First-principles data

## ordered Mg₃Si₀.₅Sn₀.₅ [Amm2, No. 38]
r2SCAN+SOC results
volume per atom: 21 Å^3/atom

## CaRb₂H₂F₂ [I4/mmm, No. 139]
DFT (r2SCAN) results
volume per atom: 20 Å^3/atom

## lutetium dicarbide [C2/m, No. 12]
DFT (r2SCAN) results
volume per atom: 12 Å^3/atom

## Hf19Os25Ga11 [I4]
DFT (r2SCAN) results
volume per atom: 16 Å^3/atom

## MgSc2GeO6 [P-3m1]
rigid-ion Morse (force field) results
volume per atom: 12 Å^3/atom

## Nb2PdAu [P4/mmm]
DFT (r2SCAN) results
volume per atom: 17 Å^3/atom

## SrSnF6 [P312]
DFT (PBEsol) results
volume per atom: 17 Å^3/atom

## BiAlCdTe [R3m, No. 160]
DFT (PBEsol) results
volume per atom: 33 Å^3/atom

## CoMnGe₂ [P6₃/mmc, No. 194]
DFT (r2SCAN) results
volume per atom: 14 Å^3/atom

## Bi₂Se₂Te [Pm, No. 6]
HSE06+D3(BJ) results
volume per atom: 29 Å^3/atom
experimental value: Bi2Se2Te (R-3m): volume 29.43 Å³/atom (diffraction)

## gallium oxide [R3̄, No. 148]
DFT (PBEsol) results
volume per atom: 10 Å^3/atom
experimental value: Ga2O3 (C2/m): volume 10.44 Å³/atom (273 K, diffraction)

## Cd₂LaKTe₂S₂ [P3̄m1, No. 164]
r2SCAN+rVV10 results
volume per atom: 32 Å^3/atom

## Ag2CdSiS2Se2 [C2], +1.6% biaxial strain in the (001) plane
PET-MAD-S 1.6 (machine-learned potential) results
volume per atom: 24 Å^3/atom

## Tl3TaS4 [I-43m]
DFT (r2SCAN) results
volume per atom: 29 Å^3/atom
experimental value: volume 28.20 Å³/atom (diffraction)

## ordered Mg₀.₅Hg₀.₅S₀.₂₅Se₀.₇₅ [P3m1, No. 156]
PET-MAD-S 1.6 (machine-learned potential) results
volume per atom: 27 Å^3/atom

## TaTlS₃ [Pnma, No. 62]
r2SCAN0 results
volume per atom: 24 Å^3/atom
experimental value: volume 22.97 Å³/atom (diffraction)

## ordered InTe₀.₅Se₀.₅ [Fmmm, No. 69], biaxial ε_∥ = -1.5%, (010) plane
vdW-DF-cx results
volume per atom: 30 Å^3/atom

## yttrium nitride [P6₃/mmc, No. 194]
hybrid DFT (HSE06) results
volume per atom: 14 Å^3/atom
experimental value: YN (Fm-3m): volume 14.65 Å³/atom (diffraction)

## Al₂RuSr [Cmcm, No. 63]
DFT (r2SCAN) results
volume per atom: 22 Å^3/atom

## ordered ZrTe₀.₂₅S₀.₇₅ [Pmm2, No. 25]
DFT (r2SCAN) results
volume per atom: 20 Å^3/atom

## MgTa2O6 [P42/mnm]
B3LYP results
volume per atom: 12 Å^3/atom
experimental value: volume 11.38 Å³/atom (diffraction)

## PtSn₂NbS₈ [P2/m, No. 10]
HSE06+D3(BJ) results
volume per atom: 20 Å^3/atom

## MgCa₃O₄ [P4/mmm, No. 123]
DFT (r2SCAN) results
volume per atom: 13 Å^3/atom

## Zr₃ScP₄ [P2/c, No. 13]
DFT (r2SCAN) results
volume per atom: 19 Å^3/atom

## W₆TeI₁₀ [R32, No. 155]
r2SCAN+rVV10 results
volume per atom: 35 Å^3/atom

## GdSiO3(OH) [P21/c]
DFT (r2SCAN) results
volume per atom: 11 Å^3/atom

## MoLiRb₂Cl₆ [Fm3̄m, No. 225]
r2SCAN+U+rVV10 results
volume per atom: 25 Å^3/atom

## MgCdTe2 [Pmc21]
DFT (PBEsol) results
volume per atom: 34 Å^3/atom

## Mn₂PdCu₃Fe₆ [P4/mmm, No. 123]
PET-OMat-S (machine-learned potential) results
volume per atom: 12 Å^3/atom

## strontium pyroniobate [Cmc2₁, No. 36]
HISS results
volume per atom: 14 Å^3/atom
experimental value: volume 13.58 Å³/atom (diffraction)

## Ti2O(AsO4)2·H2O [C2]
DFT (r2SCAN) results
volume per atom: 11 Å^3/atom

## CrMo₈ [I4/mmm, No. 139]
PET-OMat-S (machine-learned potential) results
volume per atom: 15 Å^3/atom